r²SCAN+rVV10 predicts that BeSrKCl₅ (C2/c, No. 15) has a mean electron mass of 0.48 m_e. HSE06 hybrid DFT predicts that the fluorine interstitial defect at the interface formed by Si₀.₇₅Ge₀.₂₅ on the (001) face of silicon (impurity sheet density 1.69×10¹⁴ cm⁻²) (remark: the alloy is an ordered stand-in) has a segregation energy (from the interior of Si) of -0.04 eV, a segregation energy (from the interior of Si0.75Ge0.25) of 0.00 eV and a partition energy (inside Si0.75Ge0.25 less inside Si) of -0.04 eV. MACE-MPA-0 (machine-learned potential) gives IrCo₅ (P4/mmm, No. 123) ((001)-plane biaxial strain: -0.5%) an energy relative to the unstrained cell of 0.499 meV/atom and a mean in-plane stress, positive in tension of -1.406 GPa. r²SCAN with HSE06 band edges gives Mg at the Ga position (MgGa) in ordered CuGaSe₁.₅S₀.₅ (C2, No. 5) a transition level above valence band (0/-1) of 0.05 eV and a transition level below conduction band (0/-1) of 1.49 eV. r2SCAN meta-GGA gives a dilute O solute on B's site in MnB4 (Pnnm) (remark: with a chemical potential of -0.09 eV for the replaced atom) a heat of solution from its element of 0.14 eV. HSE06+D3 gives TaYBa₂O₆ (Fm3̄m, No. 225) a computed band gap of 5.05 eV. In the lab, TaYBa2O6 (Fm-3m) shows a band gap of 4.6 eV (powder, diffuse reflectance). r²SCAN with HSE06 band edges predicts that Mg on Na's site in Na2PdO2 (Immm) (remark: further charges may be stable) has a transition level above valence band (+1/0) of 2.00 eV and a transition level below conduction band (+1/0) of 1.11 eV. HSE06 hybrid DFT predicts that NiSr₂PoO₆ (C2/m, No. 12) has a computed least direct gap of 1.37 eV and a computed band gap with spin-orbit coupling of 1.39 eV. r2SCAN meta-GGA predicts that Rh₅MgSc₂B₂ (P4/mbm, No. 127) has an absorption of a small sphere in water (400 to 700 nm) of 15 μm²/μm³ and an absorption of a small sphere in water (700 to 1350 nm) of 5.8 μm²/μm³. HSE06 hybrid DFT gives C9H12O8Zn (P-1) a computed band gap of 3.61 eV. r²SCAN with HSE06 band edges predicts that Yb on GaAs(001) (remark: this method failed a lab check: a barrier's change between two contacts on one III–V crystal; this method failed a lab check: a barrier's change between two nitrides or other such compounds on Si or Ge) has an electron barrier of 0.0408 eV and a hole barrier of 1.18 eV. Measurements on Yb on GaAs find a Schottky barrier for electrons of 0.67 eV (film, 1e+16 carriers per cm³, MOCVD-grown GaAs, metal deposited in UHV, I-V). r2SCAN meta-GGA gives Ga₂SrS₄ (I422, No. 97) a mean phonon frequency (Sr) of 95 cm-1, a mean phonon frequency (Ga) of 185 cm-1 and a mean phonon frequency (S) of 245 cm-1. r2SCAN meta-GGA gives MnBaAsF (P4/nmm, No. 129) (temperature: 300 K) a frequency below which heat is carried (50%) of 54 cm-1 and a frequency below which heat is carried (90%) of 122 cm-1. r2SCAN meta-GGA predicts that CdZr₃Rh₂ (Fmmm, No. 69) (remark: without LO-TO splitting) has a top optical phonon of 228 cm-1. r²SCAN+rVV10 predicts that ScPS₄ (0 0 1) (P1̄, No. 2) (terminated by S over S and S) has a surface energy of 0.13 J/m2. MACE-MPA-0+D3(BJ) (machine-learned potential) gives Ca2SCl2 (R-3m) a shear modulus (Hill average) of 12.20 GPa, a Young's modulus (Hill average) of 31.39 GPa, an elastic constant C11 of 61.95 GPa, an elastic constant C12 of 16.62 GPa, an elastic constant C13 of 12.85 GPa and an elastic constant C33 of 28.23 GPa. r2SCAN meta-GGA predicts that Pd₃B (Pnma, No. 62) (temperature: 300 K) has a median free path (heat carriers) of 10 nm, a median speed (heat carriers) of 2.1 km/s and a median lifetime (heat carriers) of 4.5 ps. HSE06+D3(BJ) gives Mo₃NbSe₈ (P6̄m2, No. 187) a lowest optical phonon at the zone centre (negative if imaginary) of 23.88 cm⁻¹. r²SCAN with spin–orbit coupling gives pyrope garnet Al₂Mg₃Si₃O₁₂ a valence spin splitting of 0.00 meV, a valence spin splitting coefficient α of 0.00 eV Å, a conduction spin splitting of 0.00 meV and a conduction spin splitting coefficient α of 0.00 eV Å. r²SCAN+U gives Ni₄P₃O₁₂ (I4̄2d, No. 122) (temperature: 100, grain: 60) (remark: without scattering by electrons or spins; metallic, and in good metals electrons carry most of the heat; the lattice part leaves out scattering by electrons, so may be too high) a lattice thermal conductivity in its best direction at 100 K by the Boltzmann equation in r2SCAN+U of 35.11 W/(m K), a mean lattice thermal conductivity with one isotope of each element at 100 K by the Boltzmann equation in r2SCAN+U of 32.02 W/(m K), a lattice thermal conductivity along a at 100 K by the Boltzmann equation in r2SCAN+U of 35.11 W/(m K), a lattice thermal conductivity along b at 100 K by the Boltzmann equation in r2SCAN+U of 35.11 W/(m K) and a lattice thermal conductivity along c at 100 K by the Boltzmann equation in r2SCAN+U of 22.60 W/(m K). DFT (PBEsol) gives AlCo₃Ti₂ (Cmmm, No. 65) an energy of formation of -0.51 eV/atom. r2SCAN meta-GGA predicts that Sc3Ga4O10 (R-3m) has a shear modulus of 56 GPa and a Young's modulus of 142 GPa. r2SCAN meta-GGA predicts that Al₃Ga₅SiO₁₄ (1 1 3̄) (Cm, No. 8) has a surface energy of 1.51 J/m2. r²SCAN with HSE06 band edges gives interstitial Au in beta-Si3N4 (P63/m) a transition level above valence band (+1/0) of 3.18 eV, a transition level below conduction band (+1/0) of 2.59 eV, a transition level above valence band (0/-1) of 3.39 eV and a transition level below conduction band (0/-1) of 2.38 eV.